Simulation summary

Within r2SCAN+rVV10, AgCd2GaSe2S2 (Cm) is found to have a mean atomic volume of 24.6 Å³ per atom.
TiAsO3 (C2) was studied in r2SCAN+U+rVV10, where its mean atomic volume equals 13.5 Å³ per atom.
Within r2SCAN, BaCdSb2 (P4_2/mmc) is found to have a mean atomic volume of 34.8 Å³ per atom.
Within r2SCAN, Zr3PdPt2Al3 (P-62m) is found to have a mean atomic volume of 17.7 Å³ per atom.
Within r2SCAN, CaLa4Pb2GeBi (C2/m) is found to have a mean atomic volume of 32.9 Å³ per atom.
Ce2Mn2C3 (C2/m) was studied in r2SCAN, where its mean atomic volume equals 13.8 Å³ per atom.
Within SevenNet-l3i5 (machine-learned potential), Li3RhO4 (Cmmm) (remark: not the ground state) is found to have a mean atomic volume of 9.0 Å³ per atom.
Mg3ZnSe4 (P-43m) was studied in r2SCAN+rVV10, where its mean atomic volume equals 25.1 Å³ per atom.
Within r2SCAN+rVV10, RbK2Mg2Cl7 (I4/mmm) is found to have a mean atomic volume of 25.8 Å³ per atom.
Nb2CN (P63/mmc) was studied in r2SCAN, where its mean atomic volume equals 11.1 Å³ per atom.
Au4Ge (I-42m) was studied in r2SCAN, where its mean atomic volume equals 19.0 Å³ per atom.
Zr2Fe3W (R-3m) was studied in HSE06, where its mean atomic volume equals 16.5 Å³ per atom.
Pd2B (Pnnm) ((100)-plane biaxial strain: -2.4%) was studied in r2SCAN, where its mean atomic volume equals 12.5 Å³ per atom. As measured, unstrained Pd2B (Pnnm) has a volume of 12.47 Å³/atom (diffraction).
Sr4Zn6F19 (I23) was studied in r2SCAN, where its mean atomic volume equals 13.0 Å³ per atom.
Within r2SCAN, MgHfZn6 (Amm2) is found to have a mean atomic volume of 15.8 Å³ per atom.
NbIr (P4/mmm) was studied in LDA, where its mean atomic volume equals 15.3 Å³ per atom. As measured, it has a volume of 15.66 Å³/atom (diffraction).
Within r2SCAN+D3(BJ), Xe (P6_3/mmc) (external pressure of 3 GPa) is found to have a mean atomic volume of 44.1 Å³ per atom.
InGa2BP4 (R3m) was studied in r2SCAN, where its mean atomic volume equals 19.4 Å³ per atom.
Within r2SCAN+U, Ba2CoO4 (Cmcm) is found to have a mean atomic volume of 19.5 Å³ per atom. Experimentally, Ba2CoO4 (P21/c) has a volume of 16.64 Å³/atom (293 K, diffraction).
Within r2SCAN, AgSc(CO3)2 (C2/c) is found to have a mean atomic volume of 11.0 Å³ per atom.
Within r2SCAN, KLiSnS2 (C2/m) (external pressure of 3 GPa) is found to have a mean atomic volume of 23.4 Å³ per atom.
Within r2SCAN, Sr4RhSn (C2/c) is found to have a mean atomic volume of 36.1 Å³ per atom.
Within r2SCAN, Mg8PdIn2 (I4/mmm) is found to have a mean atomic volume of 21.5 Å³ per atom.
Within PBEsol, Sr2Ca2AsBiO (I4mm) (-1.5% biaxial strain in the (110) plane) is found to have a mean atomic volume of 25.5 Å³ per atom.